DFT results

hybrid DFT (HSE06) run on SrMnF4 [#140] finished: calculated least direct gap = 5.18 eV
r2SCAN+rVV10 run on C10H14O3Se [#2] finished: calculated least direct gap = 3.70 eV
hybrid DFT (HSE06) run on PbMgCdO4 [#74] finished: calculated least direct gap = 2.03 eV, calculated band gap with spin-orbit coupling = 2.03 eV, calculated least direct gap with spin-orbit coupling = 2.03 eV
hybrid DFT (HSE06) run on TlSbTe2 [R-3m] finished: calculated least direct gap = 0.32 eV, calculated band gap with spin-orbit coupling = 0.00 eV
hybrid DFT (HSE06) run on BeZnSn2As4 [I-42m] finished: calculated least direct gap = 0.98 eV
hybrid DFT (HSE06) run on Zn2MnSiO6 [#4] finished: calculated least direct gap = 2.63 eV
hybrid DFT (HSE06) run on CoIrAs6 [C2/m] finished: calculated least direct gap = 0.34 eV, calculated band gap with spin-orbit coupling = 0.36 eV, calculated least direct gap with spin-orbit coupling = 0.36 eV
hybrid DFT (HSE06) run on CoGeIrO6 [#163] finished: calculated least direct gap = 1.29 eV
DFT (r2SCAN) run on KRuTeO6 [P312] finished: calculated least direct gap = 1.11 eV, calculated band gap with spin-orbit coupling = 1.04 eV
hybrid DFT (HSE06) run on NaCuMnCl6 [#149] finished: calculated least direct gap = 0.78 eV
hybrid DFT (HSE06) run on Ca6HfS8 [#225] finished: calculated least direct gap = 3.29 eV, calculated band gap with spin-orbit coupling = 3.21 eV, calculated least direct gap with spin-orbit coupling = 3.21 eV
hybrid DFT (HSE06) run on tristrontium magnesium disilicate (Sr3MgSi2O8) [#15] finished: calculated least direct gap = 6.64 eV; vs expt.: Sr3MgSi2O8 (monoclinic P21/a, P21/c): band gap 5.96 eV (powder, diffuse reflectance spectroscopy)